Computed values

We ran r2SCAN on RuCrCa₂O₆ (P2₁/c) and found that its formation energy per atom is -2.43 eV/atom.
When BiPdLi₂ (F-43m) is calculated with r2SCAN with the coupling to phonons, the electronic specific heat coefficient γ calculated with r2SCAN is 4.60 mJ/(mol K²).
When half-Heusler NiYSb is calculated with r2SCAN, the ρ is 7.05 g cm⁻³, the formation energy with respect to competing phases is -57 meV atom⁻¹ and the cohesive energy per atom is 4.76 eV/atom.
When NaBi3S2 (P-3m1) is calculated with r2SCAN, the net magnetic moment μ is 0.00 μ_B/atom.
When the (101) surface plane of schiavinatoite (NbBO₄) is calculated with HSE06, with the vacuum from r2SCAN+rVV10, the surface HSE06 ionization potential is 8.12 eV and the EA (HSE06, most stable surface) is 3.85 eV.
We ran r2SCAN+rVV10 on CuTe₂Cl (P2₁) and found that its ρ is 5.24 g cm⁻³ and its cohesive energy per atom is 2.97 eV/atom.
We ran PBE on La2MnRhO6 (P21/c) and found that its net magnetic moment μ is 0.40 μ_B/atom. In the lab, LaRh0.5Mn0.5O3 (perovskite, partially B-site disordered, Pnma) shows a saturation moment per atom of 0.34 μB (film, 10 K, SQUID magnetometry).
We ran PBE on HoVRu5Ge2 (P4/mmm) and found that its ρ is 10.12 g cm⁻³, its formation energy with respect to competing phases is 77 meV atom⁻¹ and its density of states at the Fermi level is 0.96 per eV per atom.
When cubic magnesium fluorozirconate is calculated with r2SCAN, the volume per atom is 15.9 Å³/atom.
We ran r2SCAN on aluminium (I4₁/amd) (remark: doubtful: the cell is unstable against strain in DFT) and found that its C11 is -1781 GPa, its C12 is 1947 GPa, its C13 is 26.97 GPa, its C33 is 146.5 GPa and its C44 is -42.79 GPa.
When disilver selenide (Pnma) is calculated with r2SCAN+rVV10, the ρ is 8.18 g cm⁻³, the formation energy with respect to competing phases is 12 meV atom⁻¹ and the cohesive energy per atom is 3.13 eV/atom. Experimentally, Ag2Se (P212121) has a cohesive energy of 2.91 eV per atom (heats of formation). Experimentally, Ag2Se (orthorhombic, P212121) has a density of 8.2 g/cm³.
We ran PBE on TaHfAlO₆ (C2/m) and found that its formation energy per atom is -3.02 eV/atom.
When Ni₂SrAs₂ (P4/nmm) is calculated with r2SCAN, the net magnetic moment μ is 0.00 μ_B/atom.
When Sn₂GeSi (P-4m2) is calculated with PBEsol, the C44 is 41.04 GPa, the isotropic Poisson ratio (VRH) is 0.254, the Vickers hardness predicted by an empirical model is 4.965 GPa, the polycrystalline longitudinal sound velocity is 4.444 km/s, the transverse acoustic velocity vT in polycrystalline form is 2.552 km/s and the elastic Debye temperature θD is 278.6 K.
When LiLaTiO4 (P4/nmm) is calculated with HSE06, the calculated Eg (direct) is 4.16 eV, the ρ is 5.02 g cm⁻³ and the formation energy with respect to competing phases is 25 meV atom⁻¹.
When K2U2O7 (Amm2) (no spin) is calculated with r2SCAN+U, the calculated Eg (direct) is 2.36 eV.
We ran PBEsol on Zn₂HgCdSe₄ (P3m1) (P3m1 ordered phase, 40% dissimilar pairs) and found that its unit-cell parameter a is 4.137 Å, its unit cell dimension c is 13.71 Å, its ρ is 6.206 g cm⁻³ and its nearest-neighbor distance averaged over all atoms is 2.498 Å.
When AlTlS₂ (I4/mcm) is calculated with r2SCAN+rVV10, the volume per atom is 23.2 Å³/atom.
We ran r2SCAN+rVV10 on mercury(II) metavanadate (C2/m) and found that its net magnetic moment μ is 0.00 μ_B/atom.
When Rh₃Nb (Pm-3m) is calculated with PET-MAD-S 1.6 (machine-learned potential), the volume per atom is 14.5 Å³/atom. Experiment gives it a volume of 14.34 Å³/atom (diffraction).
When Cu₃Na₃P₂ (P-3m1) is calculated with r2SCAN, the electronic dielectric constant is 8.28.
When elemental iron (Fm-3m) is calculated with PBEsol (remark: doubtful), the C44 is 266.0 GPa, the isotropic Poisson ratio (VRH) is 0.253, the polycrystalline longitudinal sound velocity is 7.798 km/s, the transverse acoustic velocity vT in polycrystalline form is 4.487 km/s and the elastic Debye temperature θD is 691.9 K. In experiments on Fe (Im-3m), the longitudinal speed of sound is 5950 m/s (293 K) and the transverse speed of sound is 3240 m/s, or 3.24 km/s (298 K, Armco iron). In experiments on Fe (α, bcc, Im-3m), the Poisson's ratio is 0.29 and the Debye temperature is 467 K.
We ran r2SCAN on Bi₃Tl₃Te₂Se₄ (P-3m1) and found that its net magnetic moment μ is 0.00 μ_B/atom.
When the (100) surface plane of FeSr₂O₃Cl (P4/nmm) (t_film = 3.9 Å) is calculated with PBEsol (remark: not the ground state; doubtful: differences from other cells or methods may come from unequal k-meshes, smearings or other settings), the largest on-site spin moment is 3.430 μ_B.